First-principles data

With PBEsol, we obtain for uranium digermanide (Cmmm) (+3% biaxial strain in the (100) plane) a N(E) within ~0.2 eV of E<sub>F</sub> of 1.752 states/eV per atom, a spin polarization near the Fermi level of 62.62 %, a maximum local spin moment of 1.531 μ_B, a strain energy of 14.80 meV per atom and a ⟨σ<sub>∥</sub>⟩ (tension positive) of 3.856 GPa. When unstrained UGe2 (Cmmm) is measured, the ordered moment is 1.42 μB (for U). With LDA, we obtain for WTi<sub>3</sub>C<sub>4</sub> (I4/mmm) a N(E) within ~0.2 eV of E<sub>F</sub> of 0.286 states/eV per atom. With HSE06, we obtain for Zr<sub>2</sub>InB (R-3m) a N(E) within ~0.2 eV of E<sub>F</sub> of 0.425 states/eV per atom and a mean carrier speed at the Fermi energy of 5.743 10⁵ m/s. With TM, we obtain for Pd2Si (P-62m) (-0.75% uniaxial strain along [11-20]) a N(E) within ~0.2 eV of E<sub>F</sub> of 0.214 states/eV per atom. With r2SCAN+D3(BJ)+SOC, we obtain for the (110) surface of La<sub>4</sub>YIn<sub>5</sub> (P4/mmm) (5.4 Å film) a N(E) within ~0.2 eV of E<sub>F</sub> of 0.857 states/eV per atom. With HSE06, we obtain for Ta<sub>4</sub>Ga<sub>3</sub>Al (Pmm2) (+1.5% uniaxial strain along [001], other dimensions held) a N(E) within ~0.2 eV of E<sub>F</sub> of 0.201 states/eV per atom, a strain energy of 3.395 meV per atom and a uniaxial stress σ (positive in tension) of 4.353 GPa. With EV93, we obtain for the (110) surface of RhGaSb (F-43m) (4.3 Å film) a N(E) within ~0.2 eV of E<sub>F</sub> of 0.689 states/eV per atom. With PBEsol, we obtain for Pt<sub>4</sub>Cu<sub>3</sub> (R3) a N(E) within ~0.2 eV of E<sub>F</sub> of 0.805 states/eV per atom. Calculations on HfCu (P4/nmm) (on the lattice of HfPd) with HISS yield a N(E) within ~0.2 eV of E<sub>F</sub> of 0.413 states/eV per atom and a mean carrier speed at the Fermi energy of 5.101 10⁵ m/s. Calculations on In<sub>4</sub>GaSb<sub>5</sub> (R-3m) with r2SCAN yield a N(E) within ~0.2 eV of E<sub>F</sub> of 0.568 states/eV per atom. Calculations on TbNiC2 (Amm2) with HSE06 yield a N(E) within ~0.2 eV of E<sub>F</sub> of 0.195 states/eV per atom, a spin polarization near the Fermi level of 6.28 % and a maximum local spin moment of 6.015 μ_B. Calculations on Re<sub>5</sub>Si (Cmmm) (on the lattice of Re5Ga) with HSE06 yield a N(E) within ~0.2 eV of E<sub>F</sub> of 0.695 states/eV per atom. With PBEsol, we obtain for Ir<sub>5</sub>Ga<sub>3</sub> (Cmmm) (on the lattice of Co5Ga3) a N(E) within ~0.2 eV of E<sub>F</sub> of 0.450 states/eV per atom. Calculations on Hf<sub>2</sub>CSe (P6<sub>3</sub>/mmc) (+2.4% biaxial strain in the (0001) plane) with LDA yield a N(E) within ~0.2 eV of E<sub>F</sub> of 0.185 states/eV per atom. With HSE06, we obtain for Be<sub>2</sub>SnPbBi<sub>4</sub> (I-4) (on the lattice of Be2SnPbSb4) a N(E) within ~0.2 eV of E<sub>F</sub> of 0.054 states/eV per atom. With LDA, we obtain for CoIn2 (Fm-3m) a N(E) within ~0.2 eV of E<sub>F</sub> of 0.790 states/eV per atom and a mean carrier speed at the Fermi energy of 5.225 10⁵ m/s. Calculations on Ag<sub>2</sub>Sn<sub>3</sub> (P-3m1) with PBEsol yield a N(E) within ~0.2 eV of E<sub>F</sub> of 0.428 states/eV per atom, an elastic stiffness constant C<sub>11</sub> of 69.45 GPa, an elastic stiffness constant C<sub>12</sub> of 66.15 GPa, an elastic stiffness constant C<sub>13</sub> of 60.47 GPa, an elastic stiffness constant C<sub>33</sub> of 72.71 GPa and an elastic stiffness constant C<sub>44</sub> of 0.72 GPa. Calculations on LaAu<sub>2</sub>Pt<sub>3</sub> (Cmmm) with HSEsol yield a N(E) within ~0.2 eV of E<sub>F</sub> of 0.386 states/eV per atom. Calculations on rock-salt InP (Fm-3m) (+0.5% biaxial strain in the (110) plane) with TASK yield a N(E) within ~0.2 eV of E<sub>F</sub> of 0.466 states/eV per atom and a mean carrier speed at the Fermi energy of 6.840 10⁵ m/s. With LAK, we obtain for LaMnFeGe<sub>2</sub> (I-4m2) (on the lattice of LaMnFeSi2) (remark: doubtful: a control may not isolate what it is meant to, or may not be quite as described) a N(E) within ~0.2 eV of E<sub>F</sub> of 0.581 states/eV per atom, a spin polarization near the Fermi level of -40.61 % and a maximum local spin moment of 3.569 μ_B. With PBEsol, we obtain for Hf3Cr2C2N3 (I4mm) a N(E) within ~0.2 eV of E<sub>F</sub> of 0.380 states/eV per atom, a spin polarization near the Fermi level of 34.93 % and a maximum local spin moment of 2.674 μ_B. With r2SCAN, we obtain for a slab model of the (10-11) surface of IrPd<sub>2</sub>Sn<sub>4</sub> (about 11 Å thick (on the ordered crystal's own axes), with Ge for the outermost Sn) a N(E) within ~0.2 eV of E<sub>F</sub> of 0.394 states/eV per atom. With rMGGAC, we obtain for Ba<sub>4</sub>PtP (P2/m) (+1% biaxial strain in the (010) plane) a N(E) within ~0.2 eV of E<sub>F</sub> of 0.605 states/eV per atom. Calculations on YTiB4 (P6/mmm) (on the lattice of YZrB4) with LDA (VWN) yield a N(E) within ~0.2 eV of E<sub>F</sub> of 0.290 states/eV per atom. With PBEsol, we obtain for TiWRu<sub>2</sub>Si<sub>4</sub> (P2/m) a N(E) within ~0.2 eV of E<sub>F</sub> of 0.524 states/eV per atom. Calculations on YTiNbIr<sub>2</sub> (I-4m2) with vdW-DF-cx yield a N(E) within ~0.2 eV of E<sub>F</sub> of 0.682 states/eV per atom. Calculations on the (100) surface of BaNiSnGe<sub>2</sub> (I4mm) (4.6 Å film) with BEEF-vdW yield a N(E) within ~0.2 eV of E<sub>F</sub> of 0.692 states/eV per atom. Calculations on BaSn (R-3m) with mBEEF (remark: doubtful) yield a N(E) within ~0.2 eV of E<sub>F</sub> of 0.642 states/eV per atom, a mean carrier speed at the Fermi energy of 6.368 10⁵ m/s and a relative energy vs. the P63/mmc polymorph of 228.0 meV per atom. With rSCAN, we obtain for Hf<sub>4</sub>SiC<sub>2</sub>S (P-6m2) a N(E) within ~0.2 eV of E<sub>F</sub> of 0.340 states/eV per atom. With BLYP, we obtain for SrAg<sub>2</sub>SnSi (I4mm) a N(E) within ~0.2 eV of E<sub>F</sub> of 0.363 states/eV per atom. Calculations on Mg<sub>5</sub>Ni (P4/mmm) with r2SCAN yield a N(E) within ~0.2 eV of E<sub>F</sub> of 0.393 states/eV per atom. Calculations on Mn4GaSn (Cmmm) with MGGAC yield a N(E) within ~0.2 eV of E<sub>F</sub> of 0.888 states/eV per atom.